Computed values

Compound; Symmetry; Case; experimental value; Theory; Remark; Volume [Å³ per atom]
UV2; Fd-3m; +4.5% uniaxial strain along [001]; -; MACE-MPA-0 (machine-learned potential); -; 16.4
hafnium titanium oxide (HfTi3O8); #206; -; -; HSE06; -; 9.9
C14H17NO3S; #4; -; -; r2SCAN+rVV10; -; 8.9
AgZnPS4; #33; -; volume = 20.59 Å³/atom (diffraction); HSE06; -; 21.4
CdZn3S2Se2; Amm2; -; -; HSE06; -; 22.8
KPbF2Br; #63; -; -; PET-MAD-S 1.6 (machine-learned potential); -; 22.8
LaInS2; R3m; -; -; HSE06; -; 29.5
tantalum oxide (Ta2O5); #12; -; Ta2O5 (Pmmm): volume = 12.73 Å³/atom (diffraction); AM05; -; 18.1
Nb-Ru-Al compound NbRu2Al; #123; -1.5% biaxial strain parallel to (100); unstrained NbRu2Al (Fm-3m): volume = 14.43 Å³/atom (diffraction); PBEsol; -; 14.1
molybdenum zinc silicide (Mo6ZnSi); #200; -; -; r2SCAN; -; 14.7
olivine MnFeSiO4; -; -; -; r2SCAN+U; -; 11.3
lanthanum gold silicide (LaAu6Si2); #123; -; -; HSE06; -; 18.6
rubidium scandium zirconium sulfide (Rb2Sc2ZrS6); #12; -; -; r2SCAN+rVV10; -; 25.7
PrVO4; I41/amd; -; -; r2SCAN; -; 14.8
CoPtCu5; R3m; +1.2% biaxial strain in the (0001) plane; -; EAM (force field); -; 12.2
gallium aluminum nitride (GaAl3N4); #156; uniaxial [0001] strain of +0.75%; -; PBEsol; -; 10.8
barium gallium silicide (Ba3Ga3Si); #44; -; -; r2SCAN; -; 31.7
Ba-Pb compound BaPb6; #63; -; -; PBEsol; -; 35.9
rubidium cobalt chloride (Rb2CoCl5); #123; -; -; r2SCAN+U; -; 29.7
NbGeW2Si2; #38; -; -; PBEsol; -; 14.9
CuSiAsO; #160; -; -; r2SCAN; -; 16.0
Ta2AsP; Pmm2; 4 + 4 superlattice; -; r2SCAN; -; 16.6
α-Li3N; -; -; volume = 11.36 Å³/atom (diffraction); WC; -; 11.2
nickel iron selenide (NiFeSe2); #115; -; -; r2SCAN+rVV10; "not the ground state; doubtful"; 19.4
Mg3Zn3Se5Te; #156; -; -; r2SCAN; -; 25.5
barium silver oxide (Ba2AgO3); #71; -; -; r2SCAN; -; 18.2
Cd2Hg3S2Se3; #8; -3.6% biaxial strain parallel to (100); -; N12; -; 26.6
LiMnPu2O8; Cmmm; -; -; r2SCAN+U; -; 12.0
Y-Ti-Fe compound Y2Ti2Fe15; #166; -; -; r2SCAN; -; 14.2
Nb-W-Co compound Nb5W4Co; #123; +1.5% biaxial strain parallel to (100); -; PBEsol; "not the ground state; doubtful"; 16.3
Sn7SSe4Te2; #166; -; -; r2SCAN; -; 28.2
calcium mercury arsenide (CaHgAs); #194; -; -; PBEsol; -; 23.7